DFT results

According to r2SCAN+rVV10 shifted to the HSE06 gap, CeCsTe4 (P4/nbm) has an ordinary index n_o at 589 nm (E ⊥ c) of 3.30 and a refractive index along the c axis at 589 nm of 2.50.
According to r2SCAN shifted to the HSE06 gap, Np2PON (P3m1) has an ordinary index n_o at 589 nm (E ⊥ c) of 4.14 and a refractive index along the c axis at 589 nm of 4.12.
According to r2SCAN+rVV10, orthorhombic BiInO3(010) covered by cubic VN(100), coincidence cell 3 (remark: this method failed a lab check: work of separation) has a separation work of 1.52 J/m².
At the DFT-r2SCAN level, TlCu2S2 (I4/mmm) shows a Fermi-level DOS including spin-orbit effects of 0.52 per eV per atom.
At the r2SCAN+rVV10 shifted to the HSE06 gap level, BiRb4H (Cmcm) shows an a-axis refractive index at 589 nm of 2.41, a n_b(589 nm) of 2.54 and a refractive index along the c axis at 589 nm of 2.29.
At the r2SCAN+rVV10 level, Y6AsTe3S2 (C2/m) shows an imaginary part of the interband dielectric function at 3 eV of 4.2 and an imaginary part of the interband dielectric function at 5 eV of 8.1.
According to MEAM (force field), NiCo5 (P-62m) has a C44 of 77.83 GPa, a Poisson's ratio (Hill) of 0.312, a polycrystalline P-wave velocity of 5.975 km/s, a polycrystalline shear wave velocity of 3.120 km/s and a Θ_D (elastic) of 466.8 K.
At the SCAN+rVV10 level, YMg2N (R-3m) shows a density of electronic states g(E) within roughly 0.2 eV on either side of the Fermi level of 0.436 states/eV per atom and an avg. Fermi velocity v_F of 3.117 10⁵ m/s.
At the DFT-r2SCAN level, NbV4Mn5 (P4/mmm) shows a 11 component of the elastic stiffness tensor in Voigt notation of 220 GPa, a 12 component of the elastic stiffness tensor in Voigt notation of 48.5 GPa, a 13 component of the elastic stiffness tensor in Voigt notation of 51.1 GPa, a 33 component of the elastic stiffness tensor in Voigt notation of 197 GPa, a 44 component of the elastic stiffness tensor in Voigt notation of 83.7 GPa and a 66 component of the elastic stiffness tensor in Voigt notation of 67.9 GPa.
At the DFT-r2SCAN level, Na2HfSi2O7 (P-1) shows a Si–O nearest-neighbor distance of 1.60 angstrom, a Hf–O nearest-neighbor distance of 2.04 angstrom and a Na–O nearest-neighbor distance of 2.36 angstrom.
According to r2SCAN+U, CrHfNbO6 (P42nm) has an effective mass of electrons of 1.50 m_0.
According to DFT-r2SCAN, 2H-AlAuO2 (P63/mmc) has an effective mass of electrons of 0.59 m_0.
As measured, TaNO (C2/m) has a band gap of 2.03 eV (powder, optical). According to DFT-HSE06, gamma-TaNO has a calculated band gap of 3.40 eV.
According to DFT-PBEsol, TaYMg2O6 (R3) has a K_0 of 147 GPa.
According to DFT-r2SCAN, BaGa2Ge2O8 (P21/c) has a specific heat at constant volume at 298 K of 0.435 J/(g K).
At the vdW-DF-C09 level, Co2BiAsS2 (P21) shows a calculated band gap of 0.31 eV.